DFT results

Compound; Space group; System; Method; Remark; Result; measured
PuCaCs2O6; Fm-3m; -; DFT-r2SCAN; -; enthalpy of formation -2.30 eV atom⁻¹; -
YbGeI4; C2/m; -; r2SCAN+rVV10 shifted to the HSE06 gap; -; "computed offset of the absorption onset above the band gap 0.16 eV; photon energy at which the direct absorption coefficient reaches 10 μm⁻¹ 2.89 eV; direct contribution to the absorption coefficient at 589 nm 0.083 per μm; ideal PCE at 0.5 μm absorber thickness (direct transitions only) 17.5 %"; -
BaGeS3; P21/c; -; r2SCAN+rVV10; -; K0 32 GPa; -
NiSi2/Si(110); -; -; r2SCAN with HSE06 band edges; this method failed a lab check: a barrier's change on adding atoms; "n-type barrier height 0.450 eV; p-type barrier height 0.669 eV"; NiSi2 on Si: Schottky barrier for electrons 0.65 eV (film, (111) face, epitaxial type A, 7-fold interface), Schottky barrier for holes 0.45 eV (single crystal, film, (100) face, p-type, epitaxial (100), 7-fold {111}A interface)
CsPbI3; Cmcm; +1.6% biaxial strain in the (001) plane, other dimensions held; DFT-r2SCAN; -; "photon energy at which the absorption coefficient reaches 10 μm⁻¹ 3.002 eV; reflectance R at λ = 589 nm 16.61 %; refractive index at 589 nm 2.376; absorption index k at 589 nm 0.000; refractive index at 193 nm 1.827; absorption index k at 193 nm 0.602"; unstrained CsPbI3 (phase not stated): refractive index 2.46 (at 435 nm)
AlGa6AsSb6; Imm2; -1% axial strain in the [100] direction; DFT-PBEsol; doubtful: the gap is so narrow that the bands may be crossed or inverted; computed lowest direct band-gap energy E_dir 0.144 eV; -
magnesium metastannate; R3c; hydrogen interstitial (H_{i}), in the growth regime where the defect forms most readily; r2SCAN with HSE06 band edges; -; defect formation enthalpy with the Fermi energy at midgap 0.00 eV; -
AlMn3Nb2; P63/mmc; -; r2SCAN+rVV10; -; volume per atom 14.6 Å3/atom; -
SnZn2SiAs4; I-4; hydrogen interstitial (H_{i}); r2SCAN with HSE06 band edges; -; "transition level ε(+1/-1) measured from the VBM 0.80 eV; transition level ε(+1/-1) measured down from the CBM 0.57 eV"; -
Bi2PtCa6; P-62m; -; r2SCAN+rVV10; -; "ρλ figure of merit along the worst transport axis 114 ×10⁻¹⁶ Ω m²; transport spin polarization Pt 8 %"; -
ZnHg2STe2; I-4m2; -; DFT-PBEsol; -; "C44 22.63 GPa; isotropic Poisson ratio (VRH) 0.349; longitudinal sound speed in the polycrystalline material 3.171 km s⁻¹; aggregate shear-wave velocity VS 1.528 km s⁻¹; elastic-constant Debye temperature TD 166.1 K"; -
C4H4Li2O6; Cc; at 300 K; r2SCAN+rVV10; -; lattice thermal conductivity κL of an individual 100 nm crystallite along the c axis 1.1 W/(m K); -
M-type lutetium orthotantalate (010); -; top layer 2 O, then Lu, from the bulk band edges; DFT-HSE06; -; surface IP 8.79 eV; -
Mg4CdS5; I-4m2; -; DFT-r2SCAN; -; "elastic shear modulus 20.2 GPa; Young's modulus 54.5 GPa; transverse contraction ratio 0.35; ρ_calc 2.65 g cm⁻³; bulk modulus B 59.9 GPa; A^U 1.4"; -
YLiI4; C2/m; -; rVV10; without LO-TO splitting; highest Γ-point phonon frequency 225 cm-1; -
Pd3RhSi2; Pmc21; -; DFT-r2SCAN; -; ρλ figure of merit along the worst transport axis 46.3 ×10⁻¹⁶ Ω m²; -
In3Sb; Pmmm; -; r2SCAN+rVV10; -; DOS(EF) (with SOC) 0.39 per eV per atom; -
Rb2NaGaO3; C2/m; -; DFT-r2SCAN; -; effective mass of electrons 0.39 m0; -
La6AsSe2S3; C2/m; -; r2SCAN+rVV10; -; electronic density of states at the Fermi level N(EF) 0.49 per eV per atom; -
Y2CoZn; Fm-3m; neutral Zn-on-Y antisite, 32-atom cell; DFT (LDA); -; "N(E) within ~0.4 eV of EF 0.812 states/eV per atom; net spin magnetic moment per cell 0.013 μ_B; highest spin moment of any atom 0.003 μ_B"; -
TmRbP4O12; P21/c; magnesium atom occupying a thulium lattice site (MgTm); r2SCAN with HSE06 band edges; further charges may be stable; emission linewidth at 300 K for electron capture by the 0 charge state 0.98 eV; -
ditungsten trinitride (130); Cm; -; DFT-r2SCAN; -; E_surf 2.57 J m-2; -
manganese(IV) oxide; I4/m; -; r2SCAN+U; -; "maximum spin moment within an atomic sphere 2.59 μ_B; splitting between spin-up and spin-down bands averaged over the top 1 eV of filled states 0.056 eV; average spin splitting within 1 eV above the conduction band minimum 0.045 eV; E(best non-AM order) − E(best AM order) 4.3 meV per magnetic atom"; MnO2 (P42/mnm): ordered moment 2.34 μB (for Mn)
MoAlCa2O6 (001); P21/c; top layer Ca2O2, then 2 O, from the bulk band edges; r2SCAN+U; -; surface IP 3.11 eV; -
Rh4Y3CeP4; C2; biaxially strained by +2% in the (001) plane; DFT-r2SCAN; -; volume per atom 19.0 Å3/atom; -
amorphous Zr55Y45 oxide; -; -; r2SCAN+rVV10; "a learned potential made the glass; this method failed its lab check; its conductivities tend to be low"; "Allen–Feldman (AF) thermal conductivity at T = 300 K 0.975 W/(m K); thermal diffusivity D at T = 300 K 0.401 mm²/s"; -
Pr(HPO3)(H2PO2)·2H2O (001); P212121; top layer H, then H and H, from the bulk band edges; r2SCAN+rVV10; 4f levels left out; surface IP 6.54 eV; -
stannite CZGS; I-42m; germanium on the zinc site (GeZn); r2SCAN with HSE06 band edges; further charges may be stable; "zero-phonon line (ZPL) for electron capture at q = +1 1.02 eV; reorganization energy for electron capture by the q = +1 defect 0.28 eV; average vibrational quantum for electron capture by a centre of charge +1 34 meV; lower bound on the Huang–Rhys factor S for electron capture in charge state +1 8.2; classical electron capture barrier ΔEb (initial charge +1) 0.49 eV; PL peak position for radiative electron capture by the +1 charge state 0.74 eV"; -
ScBiS2; P2/c; -; r2SCAN+rVV10; -; "R(450 nm) 32 %; R(550 nm) 40 %; R(633 nm) 35 %; R(650 nm) 33 %"; -
Na2PdF4; P21/c; -; DFT-r2SCAN; -; "palladium 4d occupation number per atom 8.4; mean energy of the filled palladium 4d states measured from the valence band edge -1.69 eV; fluorine 2p occupation number per atom 5.7; mean energy of the filled fluorine 2p states measured from the valence band edge -4.37 eV"; -
ZnNiGe; P4/nmm; -; MACE-MPA-0 (machine-learned potential); -; lowest q = 0 optical phonon frequency ν_opt (minus sign if imaginary) 86.38 cm-1; -
ZrPd2Se3; P21/m; -; r2SCAN+rVV10; -; "plasma energy 2.58 eV; r.m.s. Fermi speed 2.97 ×10⁵ m/s; bulk resistivity × electron mean free path 23.2 ×10⁻¹⁶ Ω m²; minimum unscreened plasma frequency 1.35 eV; highest plasma frequency ωp in any direction 3.74 eV; ρ × λ (best axis) 11.9 ×10⁻¹⁶ Ω m²"; -